Simulation summary

ZnMnSiO$_{4}$ (Cmcm, no. 63) by r2SCAN+U -> calculated minimum vertical gap between the valence and conduction bands 2.34 eV
chalcopyrite ZnSnAs$_{2}$, spin polarization neglected by r2SCAN+rVV10 -> calculated minimum vertical gap between the valence and conduction bands 0.38 eV; vs experiment: ZnSnAs2 (I-42d): band gap = 0.73 eV
Zr2Te4O11Cl2 (P-1) by r2SCAN+rVV10 -> calculated minimum vertical gap between the valence and conduction bands 3.56 eV, calculated E$_{g}$ (with SOC) 3.43 eV
C$_{5}$H$_{7}$CdCl$_{2}$NO$_{2}$ (P2$_{1}$2$_{1}$2$_{1}$, no. 19) by DFT-HSE06 -> calculated minimum vertical gap between the valence and conduction bands 4.59 eV, calculated E$_{g}$ (with SOC) 4.59 eV
RaAgAmS3 (C2/m) by DFT-HSE06 -> calculated minimum vertical gap between the valence and conduction bands 1.44 eV
SrSb2O4 (C2/m) by DFT-HSE06 -> calculated minimum vertical gap between the valence and conduction bands 4.25 eV, calculated E$_{g}$ (with SOC) 3.94 eV, calculated spin-orbit-corrected direct band-gap energy 4.24 eV
MgAlON (Pca21) by DFT-HSE06 -> calculated minimum vertical gap between the valence and conduction bands 4.33 eV, calculated E$_{g}$ (with SOC) 4.33 eV
ordered ZnSe$_{0.75}$S$_{0.25}$ (R3m, no. 160) by DFT-HSE06 -> calculated minimum vertical gap between the valence and conduction bands 2.40 eV, calculated E$_{g}$ (with SOC) 2.26 eV, ρ 4.93 g/cm³, energy relative to competing phases 10 meV/atom
Ga$_{2}$TaSbO$_{8}$ (Cmmm, no. 65) by DFT-HSE06 -> calculated minimum vertical gap between the valence and conduction bands 3.56 eV, calculated E$_{g}$ (with SOC) 3.51 eV, calculated spin-orbit-corrected direct band-gap energy 3.57 eV
CdSe (P6$_{3}$mc, no. 186) by DFT-HSE06 -> calculated minimum vertical gap between the valence and conduction bands 1.49 eV, ρ 5.48 g/cm³, energy relative to competing phases -431 meV/atom; vs experiment: CdSe (cadmoselite, wurtzite type, P63mc): density = 5.66 g/cm³ (X-ray density); CdSe (α, P63mc): band gap = 1.74 eV (298 K)
Y$_{2}$BeO$_{4}$ (Pnma, no. 62) by DFT-HSE06 -> calculated minimum vertical gap between the valence and conduction bands 5.76 eV, calculated E$_{g}$ (with SOC) 5.76 eV
delafossite CuRhO$_{2}$ (R$\bar{3}$m, no. 166) by DFT-HSE06 -> calculated minimum vertical gap between the valence and conduction bands 3.01 eV, calculated E$_{g}$ (with SOC) 2.27 eV; vs experiment: band gap = 1.9 eV (3-layer polytype, powder, absorption edge in diffuse reflectance)
Ca$_{2}$NdTaO$_{6}$ (Pc, no. 7) by DFT-r2SCAN (remark: 4f levels left out) -> calculated minimum vertical gap between the valence and conduction bands 4.97 eV
CaSn$_{4}$Te$_{5}$ (Immm, no. 71) by DFT-HSE06 -> calculated minimum vertical gap between the valence and conduction bands 0.68 eV, calculated E$_{g}$ (with SOC) 0.40 eV, calculated spin-orbit-corrected direct band-gap energy 0.40 eV
Mg$_{2}$InVO$_{6}$ (R3, no. 146) by DFT-HSE06 -> calculated minimum vertical gap between the valence and conduction bands 3.34 eV, calculated E$_{g}$ (with SOC) 3.28 eV
C14H12CdN6O6 (P21/c) by DFT-HSE06 -> calculated minimum vertical gap between the valence and conduction bands 3.22 eV, calculated E$_{g}$ (with SOC) 3.22 eV
NaPuWO$_{4}$(SO$_{4}$) (I$\bar{4}$, no. 82) by DFT-HSE06 -> calculated minimum vertical gap between the valence and conduction bands 3.15 eV
K$_{3}$Mo$_{4}$O$_{13}$F·3H$_{2}$O (P$\bar{1}$, no. 2) by DFT-HSE06 -> calculated minimum vertical gap between the valence and conduction bands 4.75 eV, calculated E$_{g}$ (with SOC) 4.75 eV
BaSe$_{2}$ (C2/c, no. 15) by DFT-HSE06 -> calculated minimum vertical gap between the valence and conduction bands 1.72 eV
K$_{5}$SrNbP$_{4}$ (Cc, no. 9) by r2SCAN+rVV10 -> calculated minimum vertical gap between the valence and conduction bands 1.54 eV
C$_{16}$H$_{17}$ClN$_{2}$O$_{4}$ (P$\bar{1}$, no. 2) by r2SCAN+rVV10 -> calculated minimum vertical gap between the valence and conduction bands 3.14 eV
SrYAuS$_{3}$ (P2$_{1}$/m, no. 11) by DFT-r2SCAN -> calculated minimum vertical gap between the valence and conduction bands 0.32 eV, calculated E$_{g}$ (with SOC) 0.28 eV
TaP2O7 (Pa-3) by DFT-HSE06 -> calculated minimum vertical gap between the valence and conduction bands 1.57 eV
TlAgUS$_{3}$ (Cmcm, no. 63) by DFT-HSE06 -> calculated minimum vertical gap between the valence and conduction bands 1.99 eV
MgMn$_{2}$S$_{4}$ (I4$_{1}$/amd, no. 141) by DFT-HSE06 -> calculated minimum vertical gap between the valence and conduction bands 1.04 eV
CaIn$_{2}$F$_{8}$ (C2/m, no. 12) by DFT-HSE06 -> calculated minimum vertical gap between the valence and conduction bands 6.25 eV, calculated E$_{g}$ (with SOC) 6.04 eV
CaGdCuSeS$_{2}$ (Cmcm, no. 63) by DFT-HSE06 -> calculated minimum vertical gap between the valence and conduction bands 2.12 eV
CsAsH2 (Pmmn) by DFT-HSE06 -> calculated minimum vertical gap between the valence and conduction bands 2.55 eV, calculated E$_{g}$ (with SOC) 2.53 eV
BiMg$_{2}$GaO$_{6}$ (R3, no. 146) by DFT-HSE06 -> calculated minimum vertical gap between the valence and conduction bands 3.27 eV, calculated E$_{g}$ (with SOC) 3.14 eV
Ca$_{3}$Ga$_{2}$Sb$_{4}$ (C2/c, no. 15) by DFT-HSE06 -> calculated minimum vertical gap between the valence and conduction bands 0.38 eV, calculated E$_{g}$ (with SOC) 0.19 eV, calculated spin-orbit-corrected direct band-gap energy 0.29 eV
orthorhombic MgSiN2 (Pna21) by DFT-HSE06 -> calculated minimum vertical gap between the valence and conduction bands 6.00 eV, ρ 3.16 g/cm³, energy relative to competing phases -215 meV/atom; vs experiment: density = 3140 kg/m³ (ceramic, 300 K); MgSiN2 (Pna21): smallest direct gap = 6.35 eV (film, optical transmittance)
CrV$_{2}$MoO$_{6}$ (R3, no. 146) by DFT-HSE06 -> calculated minimum vertical gap between the valence and conduction bands 2.34 eV